## KO8P2Sb (R-3, rhombohedral)
HSE06 results
computed least direct gap: 5.39 eV

## anhydrous sodium alum (C2/m, monoclinic)
HSE06 results
formation energy: -1.93 eV per atom

## O3Rb2Sn2 (R-3m, rhombohedral)
r²SCAN results
volume: 23.3 Å³ per atom
measured: volume 23.07 Å³/atom (diffraction)

## ClF6Li3 (Cm, monoclinic)
HSE06 results
electronic permittivity: 2.14
lowest optical vibration at Γ: 47 cm⁻¹
highest vibration at Γ, with the longitudinal shift: 768 cm⁻¹

## CoCrLi2O4 (P2/m, monoclinic)
r2SCAN+U results
largest atomic moment: 2.39 μB
magnetisation: 0.00 T
lead of parallel spins over the best other order: -30 meV per magnetic atom

## tetragonal germanium(IV) oxide
PBEsol results
elastic constant C44: 142.6 GPa
Poisson's ratio (Hill average): 0.258
longitudinal speed of sound in a polycrystal: 8.113 km/s
transverse speed of sound in a polycrystal: 4.635 km/s
elastic Debye temperature: 726.7 K
measured: C44 161.5 GPa (rutile structure, 298 K), Poisson's ratio 0.26 (tetragonal, isotropic average), longitudinal speed of sound 8.56 km/s (rutile, 293 K, Hill average of single-crystal elastic constants, ultrasonic pulse), transverse speed of sound 4.9 km/s (rutile, 298 K), Debye temperature 773.3 K (rutile, 293 K, from elastic constants, Hill average of single-crystal elastic constants, ultrasonic pulse)

## AlLi7 (Fm-3m, cubic)
PBE results
density: 0.87 g/cm³
energy above competing phases: 22 meV/atom
cohesive energy: 1.88 eV/atom
states at Fermi level: 0.47 per eV per atom

## HfSiC2 (P3m1), -1.6% uniaxial strain along [1-100]
PBEsol results
volume: 13.0 Å³ per atom

## HfLiYZr (P3m1, trigonal), neutral lithium-site vacancy (VLi), relative to the pure elements, supercell of 36 atoms
MACE-MPA-0 (machine-learned potential) results
formation energy: 1.02 eV

## HgNb6Pd (Pm-3, cubic)
LDA results
magnetic moment: 0.00 μB per atom

## cubic boron nitride
TPSS results
electron effective mass: 0.37 electron masses

## GeMoSi (P4/nmm, tetragonal)
PBEsol results
remark: doubtful
phonon-limited resistivity at 300 K: 18.5 μΩ cm